SrCuPF (P4/nmm) by r2SCAN → density 4.88 g/cm^3, energy above the convex hull of competing phases 34 meV per atom, cohesive energy of the solid 4.47 eV per atom, electronic DOS g(EF) 0.33 per eV per atom
Hf2CP (P-3m1) by PBE → elastic tensor component C13 105.0 GPa, elastic tensor component C33 333.4 GPa, elastic tensor component C44 65.51 GPa, isotropic Poisson ratio (VRH) 0.296, vL (polycrystal) 5.171 km/s, polycrystalline shear wave velocity 2.781 km/s
Li4BaCaTe4 (P2/m) by HSEsol → mean atomic volume 28 Å3/atom
CsBi2ClF6 (P-3m1) by r²SCAN+rVV10 → wavenumber of the lowest optical phonon at the Γ point -44 1/cm, frequency of the highest optical mode at the Γ point (LO–TO splitting included) 500 1/cm
Ba2As2O7 (C2) by r2SCAN → net magnetization 0.0 Bohr magnetons per atom
LiV2O4 (P2/m) by r²SCAN+U → largest local moment 1.45 Bohr magnetons, saturation magnetisation μ_0M_s 0.00 T, energy of the lowest non-ferromagnetic order relative to the ferromagnetic state 0.0 meV per magnetic atom
RbGaTe2 (C2/c) by r²SCAN+rVV10 → net magnetization 0.0 Bohr magnetons per atom
DyMoB4 (Pbam) by r²SCAN, Reuss's bound at 300 K → r2SCAN Reuss-averaged bulk modulus at 300 K 216.5 GPa
YBi2O4I (P4/mmm) by r²SCAN+rVV10 → G 45 GPa, modulus of elasticity in tension 112 GPa
Ni3AgIn2 (P-6m2) by optB86b-vdW → mean atomic volume 17 Å3/atom
KO3Br (R3m), under biaxial strain of +3.6% in the (0001) plane by PBEsol → strain energy per atom 5.277 meV per atom, mean in-plane stress σ∥ (positive = tensile) 1.428 GPa
Ca3SiN (Pm-3m) by vdW-DF-C09 → electronic density of states near the Fermi level (within about 0.2 eV) 0.752 states/eV per atom
titanite-type NaTiO(PO4) by r2SCAN → calculated electronic band gap 3.6 eV
AuCuSn2 (P-3m1) by PBEsol → Debye characteristic temperature from elastic data 217.5 K
TaIrB4 (Pmma) by r2SCAN → ΔHf -0.4 eV per atom
Cu2FeS2Cl (I-4m2) by r2SCAN → calculated smallest direct band-gap energy Eg,dir 0.59 eV
PdRhTe2Br2 (C2/m) by r²SCAN+rVV10 → mean atomic volume 25 Å3/atom
LiTi3O3 (Pm-3m), spin-unpolarized by r2SCAN → mean atomic volume 10 Å3/atom
AlB2-type ZrB2 (P6/mmm) by PET-OMAD-S (machine-learned potential) → elastic tensor component C44 222.7 GPa, highest Gamma-point phonon wavenumber of the calculated cell 739.5 1/cm, isotropic Poisson ratio (VRH) 0.151, vL (polycrystal) 8.885 km/s, polycrystalline shear wave velocity 5.698 km/s, Debye characteristic temperature from elastic data 862.6 K; vs experiment: C44 = 248 GPa (hexagonal), Poisson's ratio = 0.144 (298 K), Debye temperature = 910 K
LiPtBi (F-43m) by PBEsol with the coupling to phonons → electronic specific heat coefficient γ 5.44 mJ/(mol K²)
Zr2SnB2 (R-3m) by r2SCAN → mean atomic volume 15 Å3/atom
chalcopyrite CuAlS2 (I-42d) by r2SCAN → ε∞ (r2SCAN) 6.00
InAlPAs (Pmm2) by PBEsol → d_max from Al to its first coordination shell 2.459 Å
Mn2GeSi2 (Pcca) by r2SCAN → density 5.90 g/cm^3, energy above the convex hull of competing phases 207 meV per atom, cohesive energy of the solid 3.99 eV per atom, electronic DOS g(EF) 0.22 per eV per atom